Simulation summary

Within r2SCAN, C15 Co<sub>2</sub>Ta in Fd-3m is found to have a mean phonon frequency (Ta) of 107 cm-1 and a mean phonon frequency (Co) of 231 cm-1.

cubic Heusler GaMn<sub>3</sub> (biaxially strained by +1% in the (111) plane) was studied in LDA, where its orbital moment of the most magnetic element equals 0.029 μB, its energy relative to the unstrained cell equals 2.646 meV/atom and its mean in-plane stress, positive in tension equals 4.169 GPa.

Within MS1, CdLi<sub>2</sub>SiTe<sub>4</sub> in I-42m (remark: doubtful) is found to have a mean electron effective mass of 0.19 electron masses.

Ga<sub>4</sub>Ni<sub>4</sub>Y<sub>3</sub> in Immm was studied in r2SCAN, where its unscreened plasma energy of free electrons equals 4.48 eV, its least unscreened plasma energy over polarisations equals 3.59 eV, its lowest plasmon equals 13.93 eV, its plasmonic quality −ε1/ε2 at 633 nm equals 0.60, its sunlight absorbed by an opaque piece equals 34 % and its daylight through a 10 nm film equals 33 %.

N<sub>2</sub>SnSr<sub>2</sub> in Cmce was studied in r2SCAN, where its shear modulus equals 42.9 GPa, its Young's modulus equals 105 GPa, its Poisson ratio equals 0.23, its density equals 5.30 g/cm³, its hydrostatic bulk modulus equals 65.0 GPa and its universal anisotropy index equals 0.03.

Within r²SCAN+rVV10, C12H11ClO in Cc is found to have an elastic constant (C44) of 6.3 GPa, an elastic constant (C55) of 10.1 GPa, an elastic constant (C66) of 6.5 GPa, an elastic constant (C15) of 7.8 GPa, an elastic constant (C25) of 1.8 GPa and an elastic constant (C35) of -2.3 GPa.

CrOPSi in Pmc2<sub>1</sub> (moments alternating up-down-up-down) was studied in PBEsol, where its mean distance to the nearest neighbour equals 1.977 Å.

Within HSE06, Cl<sub>6</sub>LiSbSn in P312 is found to have a theoretical least direct gap of 3.05 eV, a theoretical band gap with spin-orbit coupling of 2.52 eV and a theoretical least direct gap with spin-orbit coupling of 2.98 eV.

Rh<sub>7</sub>Sn in Fm-3m was studied in Ziman's formula (on r²SCAN's electron-phonon coupling, with PBEsol's spin-orbit correction), where its rise of the phonon-limited resistivity with temperature at 300 K in r2SCAN, with any correction for spin-orbit coupling equals 0.367 % per K.

Within linear response in r²SCAN, SiTc<sub>2</sub>V in P4/mmm (spin-orbit: if heavy) is found to have an electron-phonon coupling λ in r2SCAN, with any correction for spin-orbit coupling of 0.49.

Within r²SCAN with HSE06's shift, a-Te-Si (17 at.% Si, balance Te) (remark: a learned potential made the glass) is found to have a refractive index at 1550 nm of 3.930.

LiPd<sub>5</sub> in Cmmm was studied in HSE06, where its theoretical band gap equals 0.00 eV.

L12 Co<sub>3</sub>Ta (biaxially strained by +2.4% in the (111) plane) was studied in LAK, where its volume equals 12.7 Å³ per atom. When unstrained Co3Ta (Pm-3m) is measured, the volume is 12.36 Å³/atom (diffraction).

Within r²SCAN+rVV10, F<sub>3</sub>H<sub>2</sub>Li in Pnma is found to have an elastic constant (C44) of 7.0 GPa, an elastic constant (C55) of 21.2 GPa and an elastic constant (C66) of 19.1 GPa.

Within HSE06, Ba<sub>3</sub>O<sub>16</sub>P<sub>4</sub>Sb<sub>2</sub> in C2/c is found to have a theoretical band gap of 5.47 eV.

SrMnP2O7 in P21/c (at 300 K) was studied in r²SCAN+U, where its cubic forces at classical thermal displacements percent of harmonic equals 13, its four phonon percent of heat carrying phonons scattering equals 10 and its tunnelling percent of conductivity equals 20.

CuMg<sub>3</sub>Rh<sub>2</sub> in Cmmm was studied in r2SCAN (remark: metallic, and in good metals electrons carry most of the heat), where its bulk over shear modulus equals 1.84, its longitudinal sound speed equals 5.46 km/s, its transverse sound speed equals 3.06 km/s, its mean sound speed equals 3.41 km/s, its Debye temperature equals 414 K and its minimum lattice thermal conductivity equals 1.1 W/(m K).

Ag<sub>5</sub>F<sub>4</sub>Se in I4/m was studied in r2SCAN, where its formation energy equals -0.97 eV per atom.

Ac<sub>3</sub>CeK<sub>4</sub>S<sub>8</sub> in R-3m was studied in r²SCAN+rVV10, where its field gradient Vzz (Ac) equals 14.8 ×10²¹ V/m² and its field gradient's asymmetry (Ac) equals 0.26.

Within r2SCAN, GeHfO<sub>4</sub> in I4<sub>1</sub>/amd (evaluated at temperature T = 300 K) is found to have a lattice thermal conductivity (a) of 12 W/(m K), a lattice thermal conductivity (b) of 12 W/(m K) and a lattice thermal conductivity (c) of 14 W/(m K).

a-Al<sub>26.8</sub>Si<sub>15.8</sub>O<sub>28.7</sub>N<sub>28.7</sub> was studied in r²SCAN+rVV10 (remark: a learned potential made the glass), where its density equals 3.06 g/cm³.

Ba<sub>4</sub>Nb<sub>4</sub>O<sub>11</sub> in P4/mmm was studied in r2SCAN, where its daylight through a 10 nm film equals 81 %, its width of hyperbolic range equals 0.28 eV and its mean interband ε2 from 800 to 2500 nm equals 16.

Within r²SCAN + SOC, electron transport in ClNdO in P4/nmm is found to have a Seebeck coefficient at 600 K (doping 1e+18 per cm³) of -501 μV/K, a Seebeck coefficient at 600 K (doping 1e+19 per cm³) of -305 μV/K, a Seebeck coefficient at 600 K (doping 1e+20 per cm³) of -130 μV/K and a Seebeck coefficient at 600 K (doping 1e+21 per cm³) of -78 μV/K.

B<sub>4</sub>Fe<sub>3</sub>Rh<sub>2</sub>Y<sub>2</sub> in Fmmm was studied in r2SCAN, where its mean Bader basin volume (Y) equals 13.9 Å³, its mean Bader basin volume (Fe) equals 11.8 Å³, its mean Bader basin volume (Rh) equals 16.2 Å³ and its mean Bader basin volume (B) equals 9.9 Å³.

Within HSE06, Ba<sub>3</sub>O<sub>6</sub>Se in C2/m is found to have a theoretical band gap of 4.63 eV.

Within PBEsol, PbSeSnTe in R3m is found to have a volume of 29.7 Å³ per atom.

Electron transport in LaO<sub>6</sub>TaTi in C2 was studied in HSE06 + SOC (remark: The electrons are so heavy that they may hop rather than move in bands, which the calculation assumes), where its highest power factor over relaxation time (300 K) equals 8.0 ×10¹⁰ W/(m K² s), its highest power factor over relaxation time (600 K) equals 10 ×10¹⁰ W/(m K² s) and its highest power factor over relaxation time (900 K) equals 9.9 ×10¹⁰ W/(m K² s).

Pt<sub>2</sub>U in Cmcm was studied in r2SCAN, where its states at Fermi level with spin-orbit coupling equals 0.87 per eV per atom.

NaNi<sub>2</sub>O<sub>4</sub> in P2/m was studied in r²SCAN+U, where its density equals 4.46 g/cm³.

Within r2SCAN, the (10-10) surface of C<sub>2</sub>PdRb<sub>2</sub> in P-3m1 (Rb-terminated, with PdC<sub>2</sub> beneath) is found to have an outer atoms move out from slab middle (Rb) of -0.11 Å.

Within r2SCAN, La4Ag2N in I4/mmm is found to have an absorption of a small sphere in water (400 to 700 nm) of 28 μm²/μm³ and an absorption of a small sphere in water (700 to 1350 nm) of 7.6 μm²/μm³.

B<sub>2</sub>Cu<sub>2</sub>S<sub>3</sub>Se in C2 (evaluated at temperature T = 600 K) was studied in r2SCAN, where its lattice thermal conductivity within one 100 nm grain (a) equals 2.6 W/(m K), its lattice thermal conductivity within one 100 nm grain (b) equals 2.3 W/(m K) and its lattice thermal conductivity within one 100 nm grain (c) equals 2.5 W/(m K).